Simulation summary

We ran r²SCAN on Li2PbSnF6 (R3m) and found that its formation energy from the elements is -2.74 eV per atom.

We ran LDA on YNi2P2 (I4/mmm) and found that its formation energy from the elements is -1.15 eV per atom.

We ran r²SCAN on alpha-ZrSi and found that its formation energy from the elements is -0.98 eV per atom. As measured, ZrSi (Pnma) has a formation enthalpy of -35.3 kcal/mol, or -0.765 eV/atom (B27, 298 K).

We ran HSE06 on Ca2MgWO6 (I4/m) and found that its formation energy from the elements is -2.77 eV per atom.

When Mn6Fe3Sb8 (C2) is calculated with r²SCAN, the formation energy from the elements is -0.08 eV per atom.

We ran GGA-PBE on YGa2 (P6/mmm) and found that its formation energy from the elements is -0.67 eV per atom. As measured, it has a formation enthalpy of -204.3 kJ/mol, or -0.7058 eV/atom (powder, high-temperature direct synthesis calorimetry).

We ran PET-MAD-S 1.6 (machine-learned potential) on GaScInN3 (I4mm) and found that its formation energy from the elements is -0.72 eV per atom.

We ran revPBE on HfTaSi4 (C2/m) (remark: doubtful: it includes the strain energy of another functional's geometry) and found that its formation energy from the elements is -0.37 eV per atom.

When LaCoSi (P2_13) is calculated with GGA-PBE, the formation energy from the elements is -0.65 eV per atom.

When KTiF4 (Cmcm) is calculated with r2SCAN+U, the formation energy from the elements is -3.55 eV per atom.

When NaFeF3 (Pnma) is calculated with r2SCAN+U, the formation energy from the elements is -2.72 eV per atom.

We ran SevenNet-0 (machine-learned potential) on FeSb2 (Pnnm) and found that its formation energy from the elements is -0.07 eV per atom. When it is measured, the formation enthalpy is -15.1 kJ/mol (298 K).

We ran r²SCAN on Th2SiP (R-3m) and found that its formation energy from the elements is -1.23 eV per atom.

When Hg3ZrTe2Br6 (R-3m) (no spin) is calculated with r2SCAN+rVV10, the formation energy from the elements is -0.92 eV per atom.

When La2MnPtO6 (P2_1/c) is calculated with r2SCAN+U, the formation energy from the elements is -2.63 eV per atom.

When Eu3Ni13B2 (P6/mmm) is calculated with r²SCAN, the formation energy from the elements is -0.23 eV per atom.

We ran r2SCAN+rVV10 on ordered Zr0.5Ti0.5Cl3 (C2) and found that its formation energy from the elements is -2.08 eV per atom.

We ran GGA-PBE on ZrRh3C (Pm-3m) and found that its formation energy from the elements is -0.32 eV per atom.

We ran r2SCAN+rVV10 on BiOF (Pnma) and found that its formation energy from the elements is -1.95 eV per atom.

We ran r²SCAN on SrPt2Al2 (I4/mmm) and found that its formation energy from the elements is -0.94 eV per atom.

When SrMg5Sb4 (P-3m1) is calculated with r2SCAN+rVV10, the formation energy from the elements is -0.70 eV per atom.

When Co2Ag2AlAs (P3m1) is calculated with SevenNet-l3i5 (machine-learned potential), the formation energy from the elements is -0.05 eV per atom.

We ran HSE06 on KRuO3 (R-3) and found that its formation energy from the elements is -1.23 eV per atom.

When ordered Zr0.75Ti0.25N (Pm-3m) is calculated with GGA-PBEsol, the formation energy from the elements is -1.91 eV per atom.